compound, space group, system, method, result, measured
NaYS2, "P2/m, #10", -, DFT (LDA), atomic volume 22.3 Å³ per atom, "NaYS2 (R-3m): volume 22.49 Å³/atom (302 K, diffraction)"
ZnPO3F, P-1, -, r²SCAN shifted to the HSE06 gap, n∞ 1.52; ε_inf 2.32; refractive index at a wavelength of 589 nm 1.53; birefringence in the long-wavelength limit 0.039; birefringence at 589 nm 0.040; Abbe number 76, -
Ba2SrRe2O9, R-3m, -, DFT-HSE06, highest Re on-site moment magnitude within atom-centered spheres 0.39 Bohr magnetons, -
ordered MgGe0.5Si0.5O3(010) surface, "P21/c, #14", 10.1 Å thick film, DFT-r2SCAN, conduction band minimum below the vacuum level 3.21 eV, -
Mn4Si3, "R-3, #148", -, DFT-r2SCAN, ρ 5.77 g/cm³; decomposition energy (negative if stable) 75 meV atom⁻¹; cohesive energy of the solid 4.13 eV atom⁻¹; total density of states (TDOS) at EF 0.25 per eV per atom, -
BiPt4P, "C2/m, #12", -, DFT-r2SCAN, CIELAB lightness L* 78; CIELAB a* 0.00; CIELAB yellow-blue coordinate b* 2; chroma in the CIE L*a*b* colour space 2, -
dimanganese boride (Mn2B), "Fddd, #70", +2.4% shear deformation between [001] and [100], AM05, "near-Fermi-level density of states (DOS, window half-width ≈ 0.4 eV) 0.971 states/eV per atom", -
vanadium(IV) carbonate (V(CO3)2), "I-42d, #122", -, r²SCAN+U, CBM effective mass 1.30 mₑ, -
cubic Laves phase ytterbium dialuminide, -, -, r²SCAN0, ΔHf -0.41 eV atom⁻¹, -
CrZrSi2, "Immm, #71", -, DFT-r2SCAN, ΔHf -0.57 eV atom⁻¹, -
Na2Pd3O4, Immm, "(011) surface, ending in half a plane of Pd over O, from the bulk band edges", DFT-HSE06, conduction band minimum below the vacuum level 2.63 eV, -
In2RhMg5, "I4/mmm, #139", -, DFT-r2SCAN, interband ε2 at 0.5 eV 122; interband ε2 at 0.75 eV 72; interband ε2 at 1 eV 42; interband ε2 at 1.25 eV 31; interband ε2 at 1.5 eV 34; interband ε2 at 2 eV 15, -